DFT results

r2SCAN+rVV10 run on monoclinic AlNbO4(20-1)/trigonal SiO2(10-10) interface finished: minimum distance across the interface d_min = 1.63 Å
HSE run on quartz (SiO2) (space group P3221, #154), complex of an As-for-Si substitution and an As-for-Si substitution (As_Si–As_Si) (remark: the host may rearrange around As_Si–As_Si(0)) finished: total spin moment for q = 0 = 0 Bohr magnetons
r²SCAN run on Ba4N2HBr (space group R-3m, #166) finished: m_e* = 0.75 m_0
r²SCAN run on intermetallic YHf4Fe5 (space group P4/mmm, #123) finished: mean atomic volume = 16 Å3/atom
HSE run on AuGaS2 (space group Cc), Mg on Ga's site finished: (0/-) thermodynamic transition level above the valence band edge = 0.07 eV, (0/-) thermodynamic transition level below the conduction band edge = 2.07 eV
HSE run on intermetallic Ag2In2Sn(100) surface (space group P4/mbm, #127), film 16.4 angstroms in thickness finished: theoretical E_gap = 0.0 eV
r2SCAN+U run on BaUTaO6 (barium uranium tantalum oxide) (space group P-31c, #163) finished: effective mass of conduction electrons within the a–b plane = 7.6 m_0
r2SCAN+U run on Ca8Mn5Ti3O24 (calcium manganese titanium oxide) (space group P4/mmm, #123) finished: Mn 3d orbital occupancy per atom = 4.8, centre of gravity of the occupied Mn 3d states with respect to the top of the valence band = -4.51 eV, Ti 3d orbital occupancy per atom = 2.0, centre of gravity of the occupied Ti 3d states with respect to the top of the valence band = -3.84 eV, O 2p orbital occupancy per atom = 5.1, centre of gravity of the occupied O 2p states with respect to the top of the valence band = -2.74 eV
r²SCAN run on RbGdO2 (rubidium gadolinium oxide) (space group R-3m, #166) finished: in-plane (ab) hole effective mass = 3.2 m_0, m_h* (∥ c) = 19 m_0
r2SCAN+rVV10 run on Rb3Tb2DyTe6 (space group C2/m) finished: electron effective mass along a = 0.41 m_0, electron effective mass along b = 0.41 m_0, out-of-plane (⊥ ab) electron effective mass m* = 0.71 m_0
r²SCAN run on Ca2Nb3Ge4 (calcium niobium germanide) (space group P21/c, #14) finished: mean Bader basin volume V_Bader of Ca = 13.0 Å³, mean Bader basin volume V_Bader of Nb = 17.5 Å³, mean Bader basin volume V_Bader of Ge = 23.6 Å³
r²SCAN run on Ag2CuGeS4 (space group I-4) finished: ε_2^inter(3 eV) = 2.3, ε_2^inter(5 eV) = 6.9
r2SCAN+rVV10 run on amorphous Ti42Bi33Nb25 oxide (remark: a learned potential made the glass) finished: average Born effective charge of Bi = 4.64 e, average Born effective charge of Nb = 6.24 e, average Born effective charge of O = -2.69 e, average Born effective charge of Ti = 5.13 e
r2SCAN+U run on norrishite (K0.5Li0.5MnSi2O6) finished: O 2p orbital occupancy per atom = 5.2, centre of gravity of the occupied O 2p states with respect to the top of the valence band = -4.30 eV
r²SCAN run on intermetallic YAu3Ga3 (space group P21/m, #11) finished: Y 4d orbital occupancy per atom = 2.2, mean energy of the filled yttrium 4d states measured from the Fermi level = -2.80 eV, Au 5d orbital occupancy per atom = 9.5, mean energy of the filled gold 5d states measured from the Fermi level = -5.19 eV, Ga 4s orbital occupancy per atom = 1.2, mean energy of the filled gallium 4s states measured from the Fermi level = -6.53 eV
LDA (VWN) run on ordered Hf0.5Zr1.5Au (space group P4mm, #99) finished: density of states within about 0.2 eV of the Fermi energy = 0.513 states/eV per atom
HSE run on CsTmMnBr6 (space group P312) (remark: 4f levels left out) finished: theoretical E_g^dir = 4.95 eV
r2SCAN+D3(BJ) run on 1T-SnSe2 (space group P-3m1), +1.5% uniaxial strain along [1-100] finished: mean atomic volume = 26 Å3/atom [expt.: unstrained SnSe2 (P-3m1): volume = 25.73 Å³/atom (diffraction)]
r²SCAN run on VRuAs (vanadium ruthenium arsenide) (space group F-43m, #216) finished: theoretical E_g^dir = 1.36 eV
GGA-PBEsol run on A15 W finished: mean atomic volume = 16 Å3/atom [expt.: volume = 16.42 Å³/atom (diffraction)]
r2SCAN+rVV10 run on BiOBr/In2Se3-tet vdW heterojunction finished: binding energy per unit area = 11.12 meV/Å^2, van der Waals gap = 3.481 Å
MACE-MPA-0 (machine-learned potential) run on intermetallic ScPtCuIn (space group F-43m, #216) finished: mean atomic volume = 17 Å3/atom
GGA-PBEsol run on intermetallic SrY2Al9 (space group R-3m, #166), Zr-for-Sr substitution (Zr_Sr), 1/4 substitution finished: density of states within about 0.4 eV of the Fermi energy = 0.473 states/eV per atom
r2SCAN+rVV10 run on La2CoSe (lanthanum cobalt selenide) (space group Cmcm, #63) finished: mean atomic volume = 27 Å3/atom